First-principles data

r2SCAN+U gives CrV2O4 (I41/a) an other spins edge below the valence band top of 3.26 eV and an other spins edge above the conduction band bottom of 0.30 eV.
r²SCAN predicts that amorphous Co52B28Cr20 (remark: a learned potential made the glass; this method failed its lab check) has a vibrational thermal conductivity at 300 K of 0.89 W/(m K).
PET-OMAD-S (machine-learned potential) gives HgAsP (P3m1, #156) a bulk modulus of 20 GPa.
r2SCAN+U predicts that BaMn(SO4)2 (R-3, #148) has an energy above hull of 9 meV/atom and a density of 4.05 g/cm³.
r²SCAN predicts that La4Si2Sb (I-42d, #122) has a volume of 30.4 Å³ per atom.
r2SCAN + SOC predicts that BS (R3m, #160) has a valence spin splitting of 0.00 meV and a conduction spin splitting of 0.00 meV.
MACE-MPA-0 (machine-learned potential) gives NbNi4Al5 (P4/mmm, #123) a bulk modulus of 172 GPa.
r2SCAN, with independent particles gives LaSbTe (P4/nmm) (gap: HSE06, wavelength: 365, period: 100, width: 30, height: 150) a film's refractive index n at 365 nm of 3.19 and a film's extinction coefficient k at 365 nm of 1.95.
LDA predicts that MnRuNiGa (F-43m, #216) has a volume of 12.1 Å³ per atom.
r²SCAN gives Ac2WN4 (C2/m, #12) a formation energy of -1.38 eV per atom.
OFR2 gives GeSe (P63/mmc) (-1.2% biaxial strain in the (10-10) plane) a calculated band gap of 0.00 eV. Experimentally, unstrained GeSe (Pnma) has a band gap of 1.2 eV (optical).
r²SCAN predicts that Mn4Fe3Ga2 (P-1, #2) has a volume of 13.4 Å³ per atom.